PbAl2HgCl4 (C2/m) / r²SCAN+SOC (remark: doubtful: it includes the strain energy of another functional's geometry) / formation energy: -0.92 eV per atom
CdZn3Se4 (P-43m) / DFT-HSE06 / formation energy: -0.83 eV per atom
Ni12TbB6 (R-3m) / DFT-r2SCAN / formation energy: -0.40 eV per atom
HfTi2S3Se3 (Cm) / rev-vdW-DF2 / formation energy: -1.38 eV per atom
TiIrRuSn (I-4m2) / DFT (LDA) / formation energy: -0.54 eV per atom
Mo3Se4TeS (Cm) / r²SCAN+rVV10 / formation energy: -0.56 eV per atom
C14H14Cu2I2N4 (P-1) / r²SCAN+rVV10 / formation energy: -0.02 eV per atom
TiTl2Cl2F4 (C2/m) / DFT-r2SCAN / formation energy: -2.53 eV per atom
V2TaSi6 (C222) / DFT-PBEsol / formation energy: -0.57 eV per atom
Bi2S3 (P-3m1) / r²SCAN+rVV10 / formation energy: -0.42 eV per atom [experiment: Bi2S3 (Pnma): formation enthalpy -143.1 kJ/mol (298 K, tabulated standard enthalpy of formation)]
MnCuLa2Sr2O8 (C2/m) / r²SCAN+U / formation energy: -2.84 eV per atom
Ag6SeSCl2 (P1) / DFT-r2SCAN / formation energy: -0.32 eV per atom